Computed values

Formula, Space group, Case, measured, Method, Remark, Result
GaAlIn4N6, "Pm, no. 6", 1 + 1 superlattice, -, PET-OMAD-S+D3(BJ) (machine-learned potential), -, enthalpy of formation -0.3 eV/atom
ScP2, "P6/mmm, no. 191", -, -, WC, -, N(E) within ~0.2 eV of EF 0.481 states/eV per atom; average vF 8.096 10⁵ m/s
K2BrCl, "Fd-3m, no. 227", -, -, HSEsol, -, volume 33 Å^3/atom
Cu2NaP2, "I4/mmm, no. 139", -, -, "phonons alone in r2SCAN, at 300 K", -, electron mean free path λ at 300 K (r2SCAN) 17.3 nm
W2Ti, "P-3m1, no. 164", -, -, DFT-r2SCAN, -, N(E) within ~0.2 eV of EF 0.984 states/eV per atom; average vF 3.747 10⁵ m/s; Voigt–Reuss–Hill shear modulus 87.69 GPa; Young's modulus (Voigt–Reuss–Hill average) 234.4 GPa; second-order elastic constant C11 349.4 GPa; second-order elastic constant C12 192.5 GPa
LuNaS2, "R-3m, no. 166", -, -, DFT-HSE06, -, calculated Eg 3.3 eV
BaCsSb4, "Pm, no. 6", "neutral Cs_Ba defect, 36-atom cell, from the pure elements", -, DFT (LDA), doubtful: it includes the strain energy of another functional's geometry, defect formation energy 1.6 eV
TiNiSi, F-43m, at 5 GPa, TiNiSi (Pnma) at ambient pressure: volume = 13.19 Å³/atom (diffraction), DFT-PBEsol, -, volume 14 Å^3/atom
MoSi2N4, "P63/mmc, no. 194", (0001) surface plane, -, r2SCAN+rVV10, -, surface IP 5.4 eV
Li7Si2O10As, "C2, no. 5", -, -, DFT-r2SCAN, -, enthalpy of formation -2.4 eV/atom
RbCsO, "Pnma, no. 62", -, -, "HSE06, on r2SCAN's cells", -, pressure derivative of the HSE06 energy gap 384.8 meV per GPa
K5CoO2Se, P4/mmm, -, -, r2SCAN+rVV10, -, net spin moment 0.0 Bohr magnetons per atom